The measured electron affinity of bismuth (Bi) is 91 kJ/mol.

The electron affinity of astatine (At) is 233 kJ/mol.